Calculated properties

At the DFT (PBEsol) level, AlB2-type HfB2 (P6/mmm) (at 5 GPa) shows an entropy at 298.15 K of 40.62 J/(mol K). As measured, HfB2 (P6/mmm) at ambient pressure has a standard entropy of 10.2 cal/(mol K) (298 K).
According to PBEsol, quasi-harmonic to first order, at constant pressure, with the electrons' part, if any, B2 LaMg has a heat capacity at constant pressure at 300 K by PBEsol of 50.0 J/(mol K).
At the a learned potential, harmonic, on a structure that the potential relaxed and DFT didn't level, AlSnTaO6 (P4_2nm, No. 102) shows a ratio of the lowest phonon gap's upper edge to its lower (1 if there is no gap) by a learned potential of 1.03, a zero-point energy by a learned potential of 77.6 meV per atom and a vibrational entropy at 298 K by a learned potential of 142.2 J/(mol K).
According to PBEsol, harmonic, at constant volume, MgAl2S4 (Pc, No. 7) has a harmonic heat capacity at 298 K by PBEsol of 148.4 J/(mol K).
At the r2SCAN, harmonic, at constant volume level, Li2MgGeO4 (C2/m, No. 12) shows a harmonic heat capacity at 298 K by r2SCAN of 143.2 J/(mol K).
According to DFT (PBEsol), Al2AsP (P3m1, No. 156) has a lowest optical phonon at the zone centre (negative if imaginary) of 82.56 cm⁻¹, a mean linear thermal expansion coefficient at 300 K of 3.057 10⁻⁶/K, a mean Grüneisen parameter at 300 K of 0.442, a heat capacity at constant pressure at 300 K of 85.72 J/(mol K) and an entropy at 298.15 K of 98.88 J/(mol K).
At the PET-OMAD-S (machine-learned potential) level, O3-NaRhO2 (R-3m) shows a lowest optical phonon at the zone centre (negative if imaginary) of 172.6 cm⁻¹, a mean linear thermal expansion coefficient at 300 K of 15.35 10⁻⁶/K, a mean Grüneisen parameter at 300 K of 1.790, a heat capacity at constant pressure at 300 K of 80.28 J/(mol K) and an entropy at 298.15 K of 72.28 J/(mol K).
At the PBEsol, quasi-harmonic to first order, at constant pressure, with the electrons' part, if any level, Li2BiSe2Br (P-3m1, No. 164) shows a heat capacity at constant pressure at 300 K by PBEsol of 154.2 J/(mol K).
At the PET-OMAD-S (machine-learned potential) level, In2AlSb3 (I-4m2, No. 119) shows a lowest optical phonon at the zone centre (negative if imaginary) of 45.33 cm⁻¹, a mean linear thermal expansion coefficient at 300 K of 5.881 10⁻⁶/K, a mean Grüneisen parameter at 300 K of 0.660, a heat capacity at constant pressure at 300 K of 142.98 J/(mol K) and an entropy at 298.15 K of 243.00 J/(mol K).
According to a learned potential, harmonic, at constant volume, on a structure that the potential relaxed and DFT didn't, Rb3Mg2PbBi3 (Pmmn, No. 59) has a harmonic heat capacity at 298 K by a learned potential of 219.6 J/(mol K).
According to r2SCAN+U, harmonic, at constant volume, O2-LiCoO2 (P6_3mc, No. 186) has a harmonic heat capacity at 298 K by r2SCAN+U of 69.2 J/(mol K). In experiments on LiCoO2 (R-3m), the heat capacity is 71.56 J/(mol K) (298.15 K, adiabatic calorimetry).
According to a learned potential, harmonic, at constant volume, on a structure that the potential relaxed and DFT didn't, Sr2Ca (Pnma) (element: Sr) has a harmonic heat capacity at 298 K by a learned potential of 73.8 J/(mol K).
At the PET-OMAD-S (machine-learned potential) level, tetragonal PtS (under 7.5 GPa) shows an entropy at 298.15 K of 57.42 J/(mol K). Experiment gives PtS (P42/mmc) at ambient pressure a standard entropy of 55.1 J/(mol K) (298 K).
According to PET-OMAD-S (machine-learned potential), wurtzite InN (P63mc) has a lowest optical phonon at the zone centre (negative if imaginary) of 80.55 cm⁻¹, a mean linear thermal expansion coefficient at 300 K of 5.164 10⁻⁶/K, a thermal expansion coefficient across the c axis at 300 K of 2.967 10⁻⁶/K, a thermal expansion coefficient along the c axis at 300 K of 9.556 10⁻⁶/K, a mean Grüneisen parameter at 300 K of 0.952 and a heat capacity at constant pressure at 300 K of 39.54 J/(mol K). When it is measured, the linear thermal expansion coefficient is 3.8 10⁻⁶/K (wurtzite, 298 K), the linear thermal expansion coefficient is 3.8 10⁻⁶/K (in the basal plane, 295 K), the linear thermal expansion coefficient is 3 10⁻⁶/K (along c) and the heat capacity is 38.64 J/(mol K) (297 K, differential scanning calorimetry).
According to r2SCAN, quasi-harmonic to first order, at constant pressure, with the electrons' part, if any, Li3In (Fm-3m, No. 225) has a heat capacity at constant pressure at 300 K by r2SCAN of 93.6 J/(mol K).
According to DFT (PBEsol), rhombohedral LaOF has a lowest optical phonon at the zone centre (negative if imaginary) of 101.9 cm⁻¹, a mean linear thermal expansion coefficient at 300 K of 11.97 10⁻⁶/K, a mean Grüneisen parameter at 300 K of 1.854, a heat capacity at constant pressure at 300 K of 66.42 J/(mol K) and an entropy at 298.15 K of 74.07 J/(mol K).
At the DFT (PBEsol) level, Zr2TiB6 (R-3m, No. 166) shows a mean linear thermal expansion coefficient at 300 K of 4.732 10⁻⁶/K, a mean Grüneisen parameter at 300 K of 1.319, a heat capacity at constant pressure at 300 K of 141.48 J/(mol K) and an entropy at 298.15 K of 99.00 J/(mol K).
At the DFT (PBEsol) level, SrAgTeF (P4/nmm, No. 129) shows a lowest optical phonon at the zone centre (negative if imaginary) of 55.44 cm⁻¹, a mean linear thermal expansion coefficient at 300 K of 20.18 10⁻⁶/K, a mean Grüneisen parameter at 300 K of 1.741, a heat capacity at constant pressure at 300 K of 98.88 J/(mol K) and an entropy at 298.15 K of 163.92 J/(mol K).
At the PBEsol, harmonic level, NbMo3Re3 (P-6m2) shows a ratio of the lowest phonon gap's upper edge to its lower (1 if there is no gap) by PBEsol of 1, a zero-point energy by PBEsol of 29.1 meV per atom and a vibrational entropy at 298 K by PBEsol of 238.7 J/(mol K).
At the PET-OMAD-S (machine-learned potential) level, PdMgF6 (R-3, No. 148) shows a lowest optical phonon at the zone centre (negative if imaginary) of 130.0 cm⁻¹, a mean linear thermal expansion coefficient at 300 K of 24.36 10⁻⁶/K, a mean Grüneisen parameter at 300 K of 0.775, a heat capacity at constant pressure at 300 K of 164.40 J/(mol K) and an entropy at 298.15 K of 175.44 J/(mol K).
At the r2SCAN, harmonic level, CoNiBe2 (Fm-3m) shows a ratio of the lowest phonon gap's upper edge to its lower (1 if there is no gap) by r2SCAN of 1.69, a zero-point energy by r2SCAN of 68.9 meV per atom and a vibrational entropy at 298 K by r2SCAN of 66.0 J/(mol K).
At the self-consistent phonons (a learned potential corrected by PBEsol, on DFT's structure as the potential relaxed it when warm) level, Li3BN2 (C2/m, No. 12) (temperature: 300) shows a vibrational free energy at 300 K by SCPH in a potential corrected to PBEsol of 73.5 meV per atom, a vibrational entropy at 300 K by SCPH in a potential corrected to PBEsol of 84.0 J/(mol K) and a temperature from which it is stable by SCPH in a potential corrected to PBEsol of 80 K.
At the harmonic phonons (r2SCAN+U, with PBEsol+U's Born charges) level, Li7Cr2O6F3 (P-1, No. 2) shows a vibrational entropy at 298 K by r2SCAN+U of 277 J/(mol K), a lowest phonon among the waves that double the cell (negative if imaginary) by r2SCAN+U of 74 cm⁻¹, a ratio of the lowest phonon gap's upper edge to its lower (1 if there is no gap) by r2SCAN+U of 1, a highest phonon at Γ without the LO shift by r2SCAN+U of 692 cm⁻¹, a most imaginary phonon (negative, or 0 if there is none) by r2SCAN+U of 0 cm⁻¹ and a lowest optical phonon at Γ (negative if imaginary) by r2SCAN+U of 146 cm⁻¹.
According to PBEsol, quasi-harmonic to first order, at constant pressure, with the electrons' part, if any, Zr3C2 (Fddd) has a heat capacity at constant pressure at 300 K by PBEsol of 100.5 J/(mol K).